Task: estimate the an estimate of Ce³⁺'s light (r2SCAN+U ΔSCF and a learned potential's force constants) result for Ba2Ca3Si2N6 (C2/c).
Answer: estimated Stokes shift of Ce³⁺ 0.62 eV and estimated width of each of Ce³⁺'s two emission bands at 300 K 327 meV

Task: estimate the an estimate of Ce³⁺'s light (r2SCAN+U ΔSCF and a learned potential's force constants) result for MgSrSiO4 (#62).
Answer: estimated Stokes shift of Ce³⁺ 0.33 eV and estimated width of each of Ce³⁺'s two emission bands at 300 K 243 meV

Q: What does an estimate of Ce³⁺'s light (PBEsol ΔSCF and a learned potential's force constants) give for GdAlO3 (P63/mmc)?
A: The estimated Stokes shift of Ce³⁺ is 0.11 eV and the estimated width of each of Ce³⁺'s two emission bands at 300 K is 142 meV.

Q: What does an estimate of Ce³⁺'s light (PBEsol ΔSCF and a learned potential's force constants) give for LuSrBaSi2O2S4F3 (#115)?
A: The estimated Stokes shift of Ce³⁺ is 0.21 eV and the estimated width of each of Ce³⁺'s two emission bands at 300 K is 182 meV.